First-principles data

Crystal & Symmetry & Case & Method & Remark & Result & observed \\
\hline
RbAgYCl$_6$ & C2, No. 5 & - & r2SCAN+rVV10 & - & magnetic moment 0.00 μB per atom & - \\
β-barium hexafluorozirconate & - & - & r2SCAN+rVV10 & - & cell volume per atom 14.6 Å³/atom & volume 15.02 Å³/atom (293 K, diffraction) \\
L12 FePd$_3$ & - & -2.4% uniaxial strain along [110], other dimensions held & HISS & doubtful: the run may have ended in a false, metastable or unconverged electronic or spin state & magnetic moment 1.17 μB per atom & unstrained FePd3 (Pm-3m): saturation moment per atom 1.147 μB (experimental moment per unit cell) \\
LuScO3 & Pnma & - & r2SCAN & - & cell volume per atom 11.9 Å³/atom & - \\
Y$_5$Au$_2$Sn & I4/mcm, No. 140 & - & r2SCAN & - & free-carrier plasma energy without interband screening 2.25 eV; lowest unscreened intraband plasma energy over electric-field directions 2.02 eV; lowest plasmon energy ħω_pl 12.43 eV; plasmonic FOM (−Re ε/Im ε) at 633 nm 0.29; fraction of incident sunlight absorbed by an opaque specimen 46 %; T$_{vis}$ of a 10 nm film 39 % & - \\
MnZr$_4$(PO$_4$)$_6$ & R$\bar{3}$, No. 148 & - & r2SCAN+U & - & effective DOS N$_v$ (T = 300 K) 5.2e+20 per cm³; VB1–VB2 splitting in the spin channel of the VBM 0.00 eV; energy spacing ΔE between the α- and β-spin valence-band tops 0.01 eV & - \\
La$_2$SiCl$_2$ & P$\bar{3}$m1, No. 164 & - & r2SCAN+rVV10 & - & electron occupation of the 5d subshell per lanthanum atom 1.7; DOS-weighted average of E − E$_{VBM}$ over occupied La 5d states -2.35 eV; electron occupation of the 4f subshell per lanthanum atom 0.2; DOS-weighted average of E − E$_{VBM}$ over occupied La 4f states -1.50 eV; electron occupation of the 3p subshell per silicon atom 3.2; DOS-weighted average of E − E$_{VBM}$ over occupied Si 3p states -0.59 eV & - \\
V$_2$CuSi & P4/mmm, No. 123 & on the lattice of V2CuAl & r2SCAN & doubtful & ⟨v$_F$⟩ 3.928 10⁵ m/s & - \\